Computed values

NiAlP (space group F-43m) was studied in AM05 (remark: without LO-TO splitting), where its highest zone-center phonon equals 324 cm-1.
Within r²SCAN+rVV10 and r²SCAN, Ca4Sb2Te (space group I-42d) is found to have a strongest infrared line of 155 cm-1, a strongest infrared line's intensity of 785 km/mol, a total infrared intensity of 2193 km/mol and a highest polar longitudinal frequency of 216 cm-1.
Bi3ScS6 (space group R-3) was studied in phonons at Γ and the response to a field (r²SCAN+rVV10), where its static permittivity, as AMSET was given it equals 33.4 and its polar phonon's effective energy equals 30 meV.
Within r2SCAN meta-GGA, Dy2AuAl6Si4 (space group R-3m) is found to have an electrons per atom (filled shells, Si 3p) of 3.2 and a band centre from the Fermi level (filled shells, Si 3p) of -3.49 eV.
Within DFT (PBEsol), Mn4STe3 (space group R3m) (remark: not the ground state) is found to have a magnetic moment of 2.37 μB/atom.
Ti4Os5Al (space group P4/mmm) was studied in r2SCAN meta-GGA, where its shear modulus equals 140 GPa and its Young's modulus equals 357 GPa.
Within r²SCAN+rVV10, a fcc Cu(100)/orthorhombic Rb2PtS2(001) junction is found to have a shortest distance across of 3.41 Å and an interface dipole of 2.78 eV.
Cs2NaCrAs2 (space group Ibam) was studied in r²SCAN+rVV10, where its site moments (Cr) equals 3.15 μB and its site moments (As) equals -0.17 μB.
Within r2SCAN meta-GGA, Sr2PdCu6Si (space group R-3m) is found to have a field gradient Vzz (Si) of 3.10 ×10²¹ V/m² and a field gradient's asymmetry (Si) of 0.00.
Within r²SCAN+rVV10, K2HgTeSe (space group P2_1/m) is found to have a distance to the next valence band of 0.16 eV.
YBi2FeO6 (space group R3) was studied in r²SCAN+U, where its highest phonon frequency equals 635 cm-1, its mean phonon frequency equals 280 cm-1, its Debye temperature of the mean phonon frequency equals 538 K, its widest phonon gap equals 25 cm-1, its zero point energy equals 52.1 meV/atom and its isochoric specific heat at 298 K equals 0.317 J/(g K).
α-Fe2O3 (space group R-3c) was studied in DFT-LDA, where its spin moment of Fe equals 0.94 μB. Experimentally, Fe2O3 (R-3c) has an ordered moment of 4.9 μB (α, for Fe).
Holes in Sc2Rh5AlB2 (space group P4/mbm) was studied in r²SCAN+SOC (remark: The undoped crystal's own electrons and holes change the coefficient by 10 μV/K or more up to 10²¹ per cm³ at 300 K, up to 10²¹ at 600 K and up to 10²¹ at 900 K, and the second set's often at heavier doping and lower temperature too. Those values hang on the overlap, and on giving electrons and holes the same relaxation time. r2SCAN can close a real gap. HSE06 gives these bands no gap), where its Seebeck coefficient at 600 K (doping 1e+18 per cm³) equals 34 μV/K, its Seebeck coefficient at 600 K (doping 1e+19 per cm³) equals 34 μV/K, its Seebeck coefficient at 600 K (doping 1e+20 per cm³) equals 34 μV/K and its Seebeck coefficient at 600 K (doping 1e+21 per cm³) equals 31 μV/K.
Co2Ni5Pd2 (space group C2/m) was studied in r2SCAN meta-GGA, where its states at the Fermi level per eV per atom of its element (Co 3d) equals 0.89, its states at the Fermi level per eV per atom of its element (Ni 3d) equals 0.84 and its states at the Fermi level per eV per atom of its element (Pd 4d) equals 0.38.
In2GaAlS4 (space group I-4) was studied in r²SCAN+rVV10, where its distance to the next valence band equals 0.38 eV.
Within TPSS, CaLuTeSe (space group R3m) is found to have a density of states within about 0.2 eV of the Fermi level of 0.380 states/eV per atom and a mean Fermi velocity of 5.925 10⁵ m/s.
Ca2LaAgSe4 (space group P2/m) was studied in HSE06+SOC, where its undoped Seebeck coefficient (best conducting, 900 K) equals -548 μV/K, its undoped Seebeck coefficient (second, 900 K) equals -492 μV/K and its undoped Seebeck coefficient (third, 900 K) equals 489 μV/K.
Within r2SCAN meta-GGA, Rb2HOBr (space group P21/m) (+0.5% uniaxial strain along [001]) is found to have a longest distance from Br to its first shell of neighbours of 3.924 Å and a mean transverse strain of -0.158 %.
Na2Zn2BiAs (space group P-4m2) was studied in HSE06 hybrid DFT, where its formation energy equals -0.25 eV/atom.
Within r²SCAN+SOC, Rb2LiGaAs2 (space group Ibam) is found to have a valence spin splitting of 0.00 meV, a valence spin splitting coefficient α of 0.00 eV Å, a conduction spin splitting of 0.00 meV and a conduction spin splitting coefficient α of 0.00 eV Å.
ZnSe/GaAs, coherently strained to (110)-oriented ZnSe0.9375Te0.0625 was studied in HSE06+SOC, where its hole barrier from the first layer into the second equals -0.952 eV, its calculated first layer's gap equals 2.275 eV and its calculated second layer's gap equals 1.237 eV. As measured, the interface of GaAs with ZnSe has a valence band offset of 1 eV (GaAs's edge is the higher, approximate, Zn-rich growth conditions).
Within HSE06+SOC, electrons in Sn2O3 (space group C2/m) is found to have a Seebeck coefficient at 600 K (doping 1e+18 per cm³) of -511 μV/K, a Seebeck coefficient at 600 K (doping 1e+19 per cm³) of -315 μV/K, a Seebeck coefficient at 600 K (doping 1e+20 per cm³) of -139 μV/K and a Seebeck coefficient at 600 K (doping 1e+21 per cm³) of -73 μV/K.
Within r²SCAN+rVV10, C13H7CdNO5 (space group P-1) is found to have a volume of 9.9 Å³/atom.
Within r2SCAN meta-GGA, Y3AuGa3Ge2 (space group P-62m) is found to have a field gradient Vzz (Ge) of -12.6 ×10²¹ V/m², a field gradient's asymmetry (Ge) of 0.00, a quadrupole coupling size (Ge) of 59.9 MHz and a highest NQR line (Ge) of 9.98 MHz.
Within r²SCAN with HSE06 band edges, Mn on the Ga site (Mn_Ga) in Ga27As26N (space group P1) (1a (0.7, 0.38, 0.38)) (remark: further charges may be stable) is found to have a unpaired electrons (charge -1) of 5.
Within r2SCAN meta-GGA, CsLiTiF6 (space group Pbcn) is found to have a hole mass (along c) of 24 m_e and a hole mass (along a) of 36 m_e.
Within r²SCAN+U, the random-alloy phase of CaSn0.625V0.375O3 (space group Pnma) is found to have a mixing energy of 23.1 meV/atom, an interaction parameter of 0.492 eV per shared site and a density of 5.10 g/cm³.
antiperovskite Ca3PbO (space group Pm-3m) was studied in HSE06 hybrid DFT, where its volume equals 22.8 Å³/atom. In experiments on it, the volume is 22.77 Å³/atom (diffraction).
Within r²SCAN+rVV10, a tetragonal Ti4O5(100)/cubic TiN(100) junction, coincidence cell 2 is found to have a work of separation of 2.04 J/m², a shortest distance across of 2.04 Å and a contact potential of -0.0386 eV.
LiAcPuO5 (space group C2/c) was studied in r²SCAN+U, where its formation energy equals -2.96 eV/atom.
CuCo2S4 (space group Fd-3m) was studied in r2SCAN meta-GGA, where its superconducting gap equals 0.32 meV, its gap spread equals 15 %, its London penetration depth equals 95 nm, its coherence length equals 100 nm, its Sommerfeld coefficient with phonon enhancement equals 16 mJ/(K² mol of formula units) and its states of both spins at Fermi level equals 0.63 per eV per atom.
Within r2SCAN meta-GGA, Rh4Zn2InGa (space group P4/mmm) is found to have a mean Bader basin volume (Rh) of 16.6 Å³, a mean Bader basin volume (Zn) of 10.7 Å³, a mean Bader basin volume (In) of 13.8 Å³ and a mean Bader basin volume (Ga) of 11.1 Å³.